Simulation summary

Crystal	Symmetry	System	Functional	Remark	Result	expt.
chalcopyrite silver gallium diselenide	-	-	GW (G0W0 from HSE06)	-	calculated smallest valence-to-conduction band gap at the same k-point 1.688 eV	band gap 1.8 eV (powder, optical band gap)
Si2Te	Cmcm	electrons	r²SCAN + spin-orbit coupling	The undoped crystal's own electrons and holes change the coefficient by 10 μV/K or more up to 10²⁰ per cm³ at 300 K, up to 10²⁰ at 600 K and up to 10²¹ at 900 K, and the second set's often at heavier doping and lower temperature too. Those values, of which some even have their sign reversed, hang on the overlap, and on giving electrons and holes the same relaxation time. r2SCAN can close a real gap. HSE06 gives these bands a gap of 0.05 eV	Seebeck coefficient (1e+18 cm⁻³ doping, 300 K) 11 uV/K; Seebeck coefficient (1e+20 cm⁻³ doping, 300 K) -24 uV/K; Seebeck coefficient (1e+21 cm⁻³ doping, 300 K) -46 uV/K	-
ordered Sc0.2Al0.8N	R3m	(11-23) surface	r²SCAN	may be polar	surface energy per unit area 2.31 J m-2	-
beta-Ga2O3	C2/m	-1.5% biaxial strain in the (010) plane	r²SCAN	without LO-TO splitting	highest optical phonon frequency at Γ 786 cm⁻¹	unstrained Ga2O3 (β, C2/m): highest zone-centre phonon 763 cm⁻¹ (298 K, Ag(10), highest Raman-active mode)